ThNa2GeSe4 (No. 10) by r2SCAN+rVV10 => electron effective mass at 2° from [101] 0.64 m_e, electron m* (∥ b) 0.68 m_e, electron effective mass at 2° from [10−1] 7.1 m_e
Cu2ZnGeS4 (001) (I-42m) on Cs2PbCl6 (100) (Fm-3m) by r2SCAN+rVV10 with HSE06 band edges => hole barrier from Cu2ZnGeS4 into Cs2PbCl6 1.60 eV, electron barrier from Cs2PbCl6 into Cu2ZnGeS4 0.84 eV
HgZn3Se3Te (Pmm2) by GGA-PBEsol => lowest zone-center optical phonon frequency (negative if imaginary) 28.49 cm^-1
I-4 BAsO4(100) on Pm-3m CsHgF3(110) by r2SCAN+rVV10 => work of separation per unit area 1.25 J m-2, minimum interfacial distance 1.41 Å, interface dipole 1.84 eV
AlHf4C2 (No. 63) by r²SCAN => mass per unit volume 11.38 g/cc, ΔE vs. competing phases 69 meV per atom, cohesive energy Ec 7.06 eV/atom, D(EF) 0.39 per eV per atom
TiC (100) (Fm-3m)/TaB2 (10-11) (P6/mmm), fit 3 by r2SCAN+rVV10 => work of separation per unit area 2.54 J m-2, minimum interfacial distance 1.47 Å, contact potential difference 0.0682 eV
Mo3Te2Se7Br10 (No. 2) by r2SCAN+rVV10 => V/N 31.0 Å3/atom [measured: volume 30.88 Å³/atom (295 K, diffraction)]
ZrHf4S8Te2, neutral Zr-on-Hf antisite (5-fold site) in a sheet, 30 atoms per supercell, pure elements as reference by MS0 (remark: doubtful: it includes the strain energy of another functional's geometry) => defect formation enthalpy ΔHf -0.13 eV
aluminum monoxycarbide (No. 166) by r²SCAN => rate of change of band-gap energy with temperature at 300 K -0.42 meV/K, ΔEg(ZPR) -393 meV, band gap renormalization at 300 K -449 meV, change in band gap from 0 to 300 K -56 meV, average electronic dielectric constant 5.40
amorphous Ba50Hf27Ta23 oxide by r2SCAN+rVV10 (remark: a learned potential made the glass) => harmonic vibrational heat capacity per unit mass at 100 K 0.150 J/(g K), harmonic vibrational heat capacity per unit mass at 150 K 0.201 J/(g K), harmonic vibrational heat capacity per unit mass at 200 K 0.238 J/(g K), harmonic vibrational heat capacity per unit mass at 250 K 0.265 J/(g K), harmonic vibrational heat capacity per unit mass at 300 K 0.284 J/(g K), harmonic vibrational heat capacity per unit mass at 400 K 0.309 J/(g K)
Al4Ca5 (No. 12) by r²SCAN => bare Drude plasma energy 2.59 eV, minimum unscreened plasma energy over polarizations 2.02 eV, lowest-energy plasmon 11.14 eV, Q_LSP (−ε′/ε″) at 633 nm 0.41, solar absorptance at zero transmittance 41 %, T_vis of a 10 nm film 36 %
Nb2ScYGe2 (No. 99) by r²SCAN => density of electronic states at εF 0.36 per eV per atom
HgAgAsS3 (No. 9) by r2SCAN shifted to the HSE06 gap => refractive index in the long-wavelength limit 2.79, high-frequency relative permittivity 7.76, real part of the complex refractive index at 589 nm 3.12, zero-frequency electronic birefringence Δn(0) 0.236, birefringence Δn at 589 nm 0.336, direct optical absorption onset E_onset at 1 μm⁻¹ 2.48 eV
P42/mnm TaO2(100) on Aea2 Si2CN4(100) by r2SCAN+rVV10 with HSE06 band edges (remark: this method failed a lab check: a barrier's change between two metals on one substrate) => n-type Schottky barrier 3.22 eV, p-type Schottky barrier 2.55 eV
PuCdBaO5 (No. 15) by r2SCAN+U => computed direct band gap 1.45 eV, computed energy gap including spin-orbit interaction 1.10 eV
beta-zinc tetraborate by r²SCAN => magnetic moment per atom 0.00 μB/atom
NaHSO4 (P21/c) by r²SCAN => shear modulus 15.6 GPa, elastic modulus 40.1 GPa, Poisson's ratio ν 0.28, mass per unit volume 2.42 g/cc, bulk modulus −V(∂P/∂V) 30.9 GPa, universal elastic anisotropy index 0.66 [measured: NaHSO4 (P-1): density 2.44 g/cm³ (298 K)]
L12 Pt3Mn, Fe incorporated on the Mn sublattice, on 1 of 8 sublattice sites by GGA-PBEsol => unit cell dimension a 3.872 Å, mean distance between the dopant and its 12 nearest neighbours 2.725 Å, change in cell volume per atom -0.059 %
Ti2At3Cl3 (P-62m) by r2SCAN+rVV10 => Vzz(Cl) -6.33 ×10²¹ V/m², quadrupole asymmetry parameter for chlorine 0.36, Cl NQCC (absolute value) 12.5 MHz, highest zero-field quadrupole resonance frequency of the Cl nuclei 6.38 MHz
Ba6SeS3Br2 (No. 12) by r2SCAN+rVV10 => 46 component of the elastic stiffness tensor in Voigt notation 15.4 GPa
GaAu4Hf (No. 65) by r²SCAN => absorptive part ε2 of the interband dielectric function averaged from 800 to 2500 nm 29
LiSrAuS2 (P2/c) by r²SCAN => Vzz(Li) -0.111 ×10²¹ V/m², quadrupole asymmetry parameter for lithium 0.35, Li NQCC (absolute value) 0.108 MHz, highest zero-field quadrupole resonance frequency of the Li nuclei 0.055 MHz, Vzz(Sr) 2.77 ×10²¹ V/m², quadrupole asymmetry parameter for strontium 0.37
HgRb4F7 (No. 12) by HSE => computed direct band gap 1.76 eV, computed energy gap including spin-orbit interaction 1.76 eV
Al10MgO16 (No. 160) by r²SCAN => root-mean-square displacement of Mg along one axis at 0 K 0.046 Å, root-mean-square displacement of Al along one axis at 0 K 0.042 Å, root-mean-square displacement of O along one axis at 0 K 0.049 Å